Simulation summary

Hf3Zr3NiTe2 [P-62m] / r2SCAN / density: 9.95 g/cm³ / energy above competing phases: -35 meV/atom / cohesive energy: 5.67 eV/atom / states at Fermi level: 0.44 per eV per atom
Ca–P center in Al1Ga17In18N36 (layer thickness 4 nm) / VASP (PBE+U) / level above the valence edge: 0.8002 eV / log10 of the SRH lifetime: -8.05 s / internal quantum efficiency at 1000 A/cm²: 32.3 %
delafossite CuFeO2 [R-3m] / r2SCAN+U / net magnetic moment: 0.00 μB/atom; vs experimental value: saturation moment per atom 1.25 μB (delafossite, rhombohedral, powder, in a saturating field, 8 K, pulsed-field magnetization)
niobium-doped WSe2 with a dopant concentration of 10^20.6 cm⁻³, grown at 1100 °C and anion share 0.75 / our DFT code (r2SCAN) / log10 of the holes per cm³: 20.60 / acceptor level: 0.0823 eV / log10 of the solubility per cm³: 21.08 / supersaturation: -0.328 eV
SrTiO3 [R-3c] / HSE06 / calculated least direct gap: 3.40 eV / density: 5.16 g/cm³ / energy above competing phases: -35 meV/atom; vs experimental value: SrTiO3 (Pm-3m): density 5.117 g/cm³ (single crystal); SrTiO3 (cubic perovskite, Pm-3m): smallest direct gap 3.77 eV (single crystal, 300 K, spectroscopic ellipsometry)
Mg2IrH7 [Fm-3m] / r2SCAN / density: 5.60 g/cm³ / cohesive energy: 2.91 eV/atom
Th2Ni2B3C2 [Cmcm] / r2SCAN / net magnetic moment: 0.00 μB/atom
ZrSiC2 [R3m] / PBEsol / hole mass (harmonic mean over directions): 0.759 m_e